According to hybrid DFT (HSE06), Ti6CSb in R-3, No. 148 has a V/N of 16 Å³/atom.
According to DFT-PBEsol, PdSi in Pm-3m has a V/N of 14 Å³/atom. As measured, PdSi (Pnma) has a volume of 14.51 Å³/atom (diffraction).
According to DFT (r2SCAN), Ba2SrW2O9 in R-3m has a V/N of 14 Å³/atom.
At the r²SCAN+rVV10 level, TlBr2 in I4_1/a, No. 88 shows a V/N of 35 Å³/atom. Measurements on TlBr2 (Pnna) find a volume of 36.14 Å³/atom (diffraction).
At the r²SCAN+rVV10 level, Rb5As2Br2 in C2/m, No. 12 shows a V/N of 38 Å³/atom.
At the DFT (r2SCAN) level, In2PdSr2 in C2/m, No. 12 shows a V/N of 30 Å³/atom.
At the r²SCAN+rVV10 level, Nb2LiNaTe4 in C2/m, No. 12 shows a V/N of 24 Å³/atom.
According to PET-OMat-S (machine-learned potential), Bi4Sr3BaCs4 in I-42m, No. 121 (+0.8% biaxial strain parallel to (001)) has a V/N of 53 Å³/atom.
At the DFT (r2SCAN) level, Cu2BaAs2 in I4/mmm, No. 139 shows a V/N of 21 Å³/atom.
According to HSE06+D3, C6Cl2N4S2 in P2_1/c, No. 14 (pressurized to 2 GPa) has a V/N of 14 Å³/atom. Experiment gives C6Cl2N4S2 (P21/c) at ambient pressure a volume of 15.53 Å³/atom (293 K, diffraction).
According to DFT (r2SCAN), the random-alloy phase of Zn0.25Mn0.75Pd in P4/mmm, No. 123 has a V/N of 15 Å³/atom.
At the hybrid DFT (HSE06) level, TiNbNi2Zn2 in P-3m1 shows a V/N of 13 Å³/atom.